{"compound": "InLuPbS₄", "space_group": "Pnma", "system": "element: Pb", "method": "a learned potential, harmonic, on a structure that the potential relaxed and DFT didn't", "ω_upper/ω_lower of the lowest phonon gap (MLIP, 1 if none)": 1.03, "zero-point vibrational energy (ZPVE) from a machine-learning interatomic potential [meV per atom]": 31.7, "S_vib (298 K, MLIP) [J/(mol K)]": 249.9, "Pb phonon band center (MLIP) [cm⁻¹]": 54, "one-dimensional root-mean-square displacement of lead at 298 K (MLIP) [Å]": 0.141}
{"compound": "PbSn₃Se₄", "space_group": "Pm3̄m", "method": "DFT-PBEsol", "coefficient of linear expansion at 300 K averaged over the three principal axes [10⁻⁶/K]": 22.64, "Grüneisen coefficient at a temperature of 300 K": 2.571, "molar heat capacity at constant pressure and 300 K [J/(mol K)]": 206.48, "entropy at 298.15 K [J/(mol K)]": 387.36}
{"compound": "GaGeSbO₆", "space_group": "P4₂nm", "system": "temperature: 300", "method": "PET-MAD, anharmonic (SCPH), at 300 K, on a structure that the potential relaxed and DFT didn't", "SCPH atomic volume at 300 K using a machine learning interatomic potential [Å³/atom]": 10.38, "MLP-based SCPH phonon entropy S_ph at 300 K [J/(mol K)]": 138.6}
{"compound": "antifluorite Na₂Te", "method": "DFT-PBEsol", "wavenumber of the lowest-lying optical phonon at the Brillouin zone centre (negative if imaginary) [cm⁻¹]": 137.5, "coefficient of linear expansion at 300 K averaged over the three principal axes [10⁻⁶/K]": 26.82, "Grüneisen coefficient at a temperature of 300 K": 1.288, "molar heat capacity at constant pressure and 300 K [J/(mol K)]": 74.85, "entropy at 298.15 K [J/(mol K)]": 124.83, "experiment": "heat capacity 77.3 J/(mol K) (C1 type, 298.15 K)"}
{"compound": "AlCuTi", "space_group": "P3m1", "method": "DFT-PBEsol", "wavenumber of the lowest-lying optical phonon at the Brillouin zone centre (negative if imaginary) [cm⁻¹]": 88.09, "coefficient of linear expansion at 300 K averaged over the three principal axes [10⁻⁶/K]": 15.57, "α_⊥c(300 K) [10⁻⁶/K]": 22.27, "linear expansion coefficient α_∥c at 300 K [10⁻⁶/K]": 2.179, "Grüneisen coefficient at a temperature of 300 K": 2.000, "molar heat capacity at constant pressure and 300 K [J/(mol K)]": 71.04}
{"compound": "ScIn₂N₃", "space_group": "P3̄m1", "method": "PET-OMAD-S (machine-learned potential)", "entropy at 298.15 K [J/(mol K)]": 130.68}
{"compound": "Cs2CN4", "space_group": "Pnma", "method": "a learned potential, harmonic, at constant volume, on a structure that the potential relaxed and DFT didn't", "constant-volume heat capacity C_V at 298 K (MLIP, harmonic approximation) [J/(mol K)]": 138.6}
{"compound": "BiKF₆", "space_group": "R3̄", "system": "temperature: 300", "method": "PET-OMAD, anharmonic (SCPH), at 300 K (on a structure that the potential relaxed and DFT didn't)", "SCPH atomic volume at 300 K using a machine learning interatomic potential [Å³/atom]": 17.65, "MLP-based SCPH phonon entropy S_ph at 300 K [J/(mol K)]": 269.6, "experiment": "BiKF6 (P-4c2): volume 17.33 Å³/atom (diffraction)"}
{"compound": "SrAlSiH", "space_group": "P3m1", "method": "DFT-PBEsol", "entropy at 298.15 K [J/(mol K)]": 89.48}
{"compound": "Ga₂NAs", "space_group": "P4̄m2", "method": "DFT-PBEsol", "entropy at 298.15 K [J/(mol K)]": 105.76}
{"compound": "Na2Li2Cu2Se3", "space_group": "I-4m2", "system": "temperature: 300", "method": "PET-MAD, anharmonic (SCPH), at 300 K, on a structure that the potential relaxed and DFT didn't", "SCPH atomic volume at 300 K using a machine learning interatomic potential [Å³/atom]": 18.69, "MLP-based SCPH phonon entropy S_ph at 300 K [J/(mol K)]": 309.6}
{"compound": "MgCdTe2", "space_group": "R3m", "method": "PET-OMAD-S (machine-learned potential)", "wavenumber of the lowest-lying optical phonon at the Brillouin zone centre (negative if imaginary) [cm⁻¹]": 28.20, "coefficient of linear expansion at 300 K averaged over the three principal axes [10⁻⁶/K]": 8.383, "Grüneisen coefficient at a temperature of 300 K": 0.809, "molar heat capacity at constant pressure and 300 K [J/(mol K)]": 96.36, "entropy at 298.15 K [J/(mol K)]": 173.32}
{"compound": "FeMn₂LiO₆", "space_group": "R3", "method": "PBEsol, harmonic", "upper bound over lower bound of the lowest phononic bandgap from DFT-PBEsol (taken as 1 without a gap)": 1, "PBEsol zero-point energy [meV per atom]": 73.4, "phonon entropy at 298 K calculated with the PBEsol functional [J/(mol K)]": 152}
{"compound": "CoRuSb2", "space_group": "P21/c", "system": "element: Sb", "method": "a learned potential, harmonic, on a structure that the potential relaxed and DFT didn't", "ω_upper/ω_lower of the lowest phonon gap (MLIP, 1 if none)": 1, "zero-point vibrational energy (ZPVE) from a machine-learning interatomic potential [meV per atom]": 31.7, "S_vib (298 K, MLIP) [J/(mol K)]": 129.2, "Sb phonon band center (MLIP) [cm⁻¹]": 155, "one-dimensional root-mean-square displacement of antimony at 298 K (MLIP) [Å]": 0.066}
{"compound": "HgTe2O5", "space_group": "P21", "method": "a learned potential, harmonic, at constant volume, on a structure that the potential relaxed and DFT didn't", "constant-volume heat capacity C_V at 298 K (MLIP, harmonic approximation) [J/(mol K)]": 159.2}
{"compound": "galena (PbS)", "space_group": "Fm-3m", "method": "PET-OMAD-S (machine-learned potential)", "coefficient of linear expansion at 300 K averaged over the three principal axes [10⁻⁶/K]": 22.41, "Grüneisen coefficient at a temperature of 300 K": 2.289, "molar heat capacity at constant pressure and 300 K [J/(mol K)]": 50.70, "entropy at 298.15 K [J/(mol K)]": 92.44, "experiment": "linear thermal expansion coefficient 20 10⁻⁶/K (rock-salt, 300 K), Grüneisen parameter 2 (NaCl type), heat capacity 50 J/(mol K) (cubic, 273 K), standard entropy 91.2 J/(mol K) (298.15 K, evaluated compilation)"}
{"compound": "AgLaLi₂", "space_group": "Cmcm", "system": "element: La", "method": "PBEsol, harmonic", "upper bound over lower bound of the lowest phononic bandgap from DFT-PBEsol (taken as 1 without a gap)": 1.71, "PBEsol zero-point energy [meV per atom]": 33.8, "phonon entropy at 298 K calculated with the PBEsol functional [J/(mol K)]": 145.2, "constant-volume heat capacity at 298 K (PBEsol, harmonic approximation) [J/(mol K)]": 91.6, "PBEsol lanthanum phonon band center [cm⁻¹]": 69, "single-axis r.m.s. vibration amplitude of lanthanum at 298 K calculated with the PBEsol functional [Å]": 0.149}
{"compound": "GaTlCl₄", "space_group": "I4₁/a", "method": "PBEsol, harmonic", "upper bound over lower bound of the lowest phononic bandgap from DFT-PBEsol (taken as 1 without a gap)": 1.19, "PBEsol zero-point energy [meV per atom]": 25.6, "phonon entropy at 298 K calculated with the PBEsol functional [J/(mol K)]": 272.4}
{"compound": "GaBP₂", "space_group": "P4̄m2", "method": "DFT-PBEsol", "wavenumber of the lowest-lying optical phonon at the Brillouin zone centre (negative if imaginary) [cm⁻¹]": 159.9, "coefficient of linear expansion at 300 K averaged over the three principal axes [10⁻⁶/K]": 4.233, "α_⊥c(300 K) [10⁻⁶/K]": 3.992, "linear expansion coefficient α_∥c at 300 K [10⁻⁶/K]": 4.717, "Grüneisen coefficient at a temperature of 300 K": 0.722, "molar heat capacity at constant pressure and 300 K [J/(mol K)]": 76.68}
{"compound": "Zn₂Cu₂Y₅Ca₃", "space_group": "P4/mmm", "system": "element: Ca", "method": "PBEsol, harmonic", "upper bound over lower bound of the lowest phononic bandgap from DFT-PBEsol (taken as 1 without a gap)": 1, "PBEsol zero-point energy [meV per atom]": 21.0, "phonon entropy at 298 K calculated with the PBEsol functional [J/(mol K)]": 505, "PBEsol calcium phonon band center [cm⁻¹]": 128, "Ca-sublattice mean force constant with the PBEsol functional [N/m]": 43}
{"compound": "ScY₂B₄N", "space_group": "P6₃/mmc", "method": "r²SCAN, quasi-harmonic to first order, at constant pressure, with the electrons' part, if any", "constant-pressure heat capacity C_p at 300 K computed with the r2SCAN functional [J/(mol K)]": 148.8}
{"compound": "Ni₃B", "space_group": "Pnma", "method": "r²SCAN, harmonic", "high-to-low edge ratio of the lowest-lying vibrational band gap at the r2SCAN level (1 if no gap opens)": 1.38, "E_ZPE (r2SCAN) [meV per atom]": 53.6, "S_vib(298 K, r2SCAN) [J/(mol K)]": 90.4, "experiment": "standard entropy 87.9 J/(mol K) (orthorhombic, 298 K)"}
{"compound": "Rh₃H₈", "space_group": "Pm3̄m", "method": "a learned potential, harmonic, at constant volume, on a structure that the potential relaxed and DFT didn't", "constant-volume heat capacity C_V at 298 K (MLIP, harmonic approximation) [J/(mol K)]": 112}
{"compound": "Zr₂MnLi₄Br₁₂", "space_group": "Cmmm", "method": "PBEsol, quasi-harmonic to first order, at constant pressure, with the electrons' part, if any", "isobaric heat capacity C_p at 300 K (PBEsol) [J/(mol K)]": 473}